Experimental results

When NiTa2O6 (P42/mnm, powder, for Ni, 1.5 K) is measured, the ordered moment is 1.6 μB.

When MnCoSi (Pnma, at 4.2 K, by neutron diffraction, for Mn) is measured, the ordered moment is 2.6 μB.

When HoFeO3 (Pnma, for Fe) is measured, the ordered moment is 4.6 μB.

When MgMnGe (P4/nmm, give or take 0.1, if the moments lie in the basal plane, at 2 K, by neutron diffraction, for Mn) is measured, the ordered moment is 3.3 μB.

When KCoF3 (Pm-3m, powder, for Co) is measured, the ordered moment is 3.33 μB.

When Li2MnO3 (C2/m, powder, for Mn, 6 K) is measured, the ordered moment is 2.345 μB.

Researchers measured Bi0.84Sr0.16FeO2.92 (R3c, for Fe, 300 K) and found that its ordered moment is 4.11 μB.